Computed values

zinc-blende CdS (+1% axial strain in the [001] direction) was studied in r2SCAN, where its calculated bandgap energy equals 1.52 eV. Experimentally, unstrained CdS (sphalerite, F-43m) has a band gap of 2.42 eV (298 K).

Within HSE06, Ni14AlP [P4/mmm] is found to have a calculated bandgap energy of 0.00 eV.

Within evGW0, LaYScAlO<sub>6</sub> [Pc, #7] is found to have a calculated bandgap energy of 8.07 eV.

Zr<sub>2</sub>Au<sub>6</sub>Al [C2/m, #12] was studied in r2SCAN, where its calculated bandgap energy equals 0.00 eV.

BaSF [C2/m, #12] was studied in HSE06, where its calculated bandgap energy equals 3.66 eV. Measurements on it find a band gap of 2.7 eV (optical reflectance).

Within HSE06, LiMg<sub>4</sub>Fe<sub>2</sub>H<sub>13</sub> [P6<sub>3</sub>/mmc, #194] is found to have a calculated bandgap energy of 4.27 eV.

Li<sub>6</sub>InSn [P-6m2, #187] was studied in HSE12s, where its calculated bandgap energy equals 0.00 eV.

Within HSEsol+SOC, 1T-NiTe<sub>2</sub> is found to have a calculated bandgap energy of 0.00 eV. In the lab, it shows a band gap of 0 eV (a metal, no gap).

Within r2SCAN, PbAm<sub>2</sub>Si<sub>2</sub>S<sub>8</sub> [Cc, #9] is found to have a calculated bandgap energy of 0.20 eV.

GdBiO<sub>3</sub> [P2<sub>1</sub>/m, #11] was studied in r2SCAN, where its calculated bandgap energy equals 3.03 eV. Experimentally, GdBiO3 (fluorite-type cubic, Fm-3m) has a band gap of 2.25 eV (powder, UV-Vis diffuse reflectance).

Na2ZnGeO4 [Pc] was studied in r2SCANh, where its calculated bandgap energy equals 4.27 eV.

ZrSm2PbO7 [Imma] was studied in HSE06 (remark: 4f levels left out), where its calculated bandgap energy equals 3.43 eV.

InAsO<sub>4</sub> [I4<sub>1</sub>/amd, #141] was studied in r2SCAN, where its calculated bandgap energy equals 2.69 eV.

Sn2TiS3Se3 [P3m1] was studied in rVV10, where its calculated bandgap energy equals 0.24 eV.

Within B1WC, SrC2 [P42/mnm] is found to have a calculated bandgap energy of 3.16 eV.

IrPTe [Pbca, #61] was studied in HSE06, where its calculated bandgap energy equals 1.53 eV.